Calculated properties

Task: estimate the r2SCAN+U, scaled to measurement result for ordered Mg$_{1.5}$Hg$_{0.5}$SBr$_2$ (space group C2/m).
Answer: r²SCAN+U emission energy E$_{em}$ of Mn²⁺ 1.66 eV

Q: What does HSE06 hybrid DFT give for GaTaVO6 (space group P42nm)?
A: The maximum absolute local magnetic moment on V (atomic-sphere integration) is 0.81 μB.

Q: What does r2SCAN+U give for FeO$_6$Sr$_2$Zn (space group Fm$\bar{3}$m)?
A: The heat of formation is -2.0 eV atom⁻¹.

When CuO12P2Rb2V2 (P21/c) is measured, the volume is 14.08 Å³/atom (100 K, diffraction).
Q: What does r2SCAN+U give for CuO$_{12}$P$_2$Rb$_2$V$_2$ (space group P2$_1$/c)?
A: The average volume per atom is 14 Å3/atom.